Q: What does EAM (force field) give for intermetallic FePdNi₂ [P4/mmm]?
A: The average volume per atom is 12.3 Å³ per atom.

Q: What does r²SCAN give for ZrTi₂VC₄ (zirconium titanium vanadium carbide) [C2/m] (-1.2% biaxial strain in the (001) plane)?
A: The average volume per atom is 10.4 Å³ per atom.

Q: What does r²SCAN give for ordered W₀.₇₅Mo₀.₂₅O₃ [Pmmm]?
A: The average volume per atom is 13.8 Å³ per atom.

Task: estimate the GGA-PBEsol result for Mo2Si [I4/mcm].
Answer: average volume per atom 14.2 Å³ per atom

Q: What does r²SCAN give for intermetallic BaPd₂Al₅ [Immm]?
A: The average volume per atom is 19.9 Å³ per atom.

Task: estimate the MACE-MPA-0 (machine-learned potential) result for CoNiAs [P-62m].
Answer: average volume per atom 12.3 Å³ per atom

In the lab, Ti2ReB2 (P4/mbm) shows a volume of 11.09 Å³/atom (diffraction).
Task: estimate the r²SCAN result for Ti₂ReB₂ (titanium rhenium boride) [P4/mbm].
Answer: average volume per atom 11.1 Å³ per atom

Task: estimate the GGA-PBEsol result for ordered Mg₀.₅Zn₀.₅InF₃ [Fm3̄m].
Answer: average volume per atom 13.7 Å³ per atom

As measured, NbSn2 (Fddd) at ambient pressure has a volume of 22.12 Å³/atom (diffraction).
Q: What does GGA-PBEsol give for NbSn2 [Fddd] (at 4 GPa)?
A: The average volume per atom is 21.2 Å³ per atom.

Q: What does r²SCAN give for HfGeSi₄N₈ [Pm]?
A: The average volume per atom is 11.7 Å³ per atom.

Q: What does r²SCAN give for La12ScCo7 [R-3]?
A: The average volume per atom is 28.0 Å³ per atom.

Q: What does HISS give for ordered Ta₀.₅Nb₀.₅NiSi [Pmn2₁] (at 8 GPa)?
A: The average volume per atom is 12.7 Å³ per atom.

Task: estimate the PET-OMat-S (machine-learned potential) result for Mo3Ir [Pm-3n] (+1% uniaxial strain along [111]).
Answer: average volume per atom 15.5 Å³ per atom

Task: estimate the PET-OMat-S (machine-learned potential) result for Nb2Co4AlGa [P4/mmm] (P4/mmm order with 67% unlike pairs).
Answer: average volume per atom 13.4 Å³ per atom

Measurements on unstrained Pd (Fm-3m) find a volume of 14.75 Å³/atom (diffraction).
Q: What does GFN1-xTB (tight binding) give for Pd [Fm-3m] (+1.5% biaxial strain in the (111) plane)?
A: The average volume per atom is 15.9 Å³ per atom.

Task: estimate the EAM (force field) result for intermetallic TiPtCoCu [P2₁/m].
Answer: average volume per atom 13.5 Å³ per atom

Q: What does GGA-PBEsol give for Sc₃Ru₄Sb (scandium ruthenium antimonide) [R3̄m]?
A: The average volume per atom is 15.9 Å³ per atom.

Task: estimate the r²SCAN+rVV10 result for C₃₂H₂₈N₆NiO₄ [P1̄].
Answer: average volume per atom 9.4 Å³ per atom

Q: What does r²SCAN+rVV10 give for intermetallic ZrNi₂Cu [I4̄m2]?
A: The average volume per atom is 13.1 Å³ per atom.

In experiments on BaFe2Se4O12 (P2/c), the volume is 14.66 Å³/atom (diffraction).
Task: estimate the r²SCAN+U result for BaFe₂Se₄O₁₂ [P2/c].
Answer: average volume per atom 14.9 Å³ per atom

As measured, Ba3Pb5 (Cmcm) has a volume of 35.91 Å³/atom (diffraction).
Task: estimate the r²SCAN result for Ba3Pb5 [Cmcm].
Answer: average volume per atom 37.4 Å³ per atom

Experiment gives AlAg (R-3m) a volume of 17.18 Å³/atom (diffraction).
Q: What does r²SCAN give for intermetallic AlAg [P6̄m2] (3 + 3 superlattice)?
A: The average volume per atom is 16.6 Å³ per atom.

Q: What does r²SCAN+rVV10 give for ordered CdSe₀.₈S₀.₂ [R3m]?
A: The average volume per atom is 27.7 Å³ per atom.

Q: What does r²SCAN give for Ca₇Pb₃N₂ (calcium lead nitride) [Cmmm]?
A: The average volume per atom is 24.5 Å³ per atom.